PET-MAD-S 1.6 (machine-learned potential) predicts that Cr6N (space group P-31m) (remark: without LO-TO splitting) has a highest phonon wavenumber at q = 0 (without LO–TO splitting) of 701 1/cm.
r2SCAN predicts that Au4K6BrCl (space group I4/mmm) (remark: without LO-TO splitting) has a highest phonon wavenumber at q = 0 (without LO–TO splitting) of 152 1/cm.
r2SCAN+U gives Os2NiSr3O9 (space group P-3m1) (remark: has imaginary modes; without LO-TO splitting) a highest phonon wavenumber at q = 0 (without LO–TO splitting) of 813 1/cm.
Measurements on GaAgS2 (I-42d) find a highest zone-centre phonon of 368 cm⁻¹ (a transverse E mode). LDA gives GaAgS2 (space group P3m1) (remark: without LO-TO splitting) a highest phonon wavenumber at q = 0 (without LO–TO splitting) of 380 1/cm.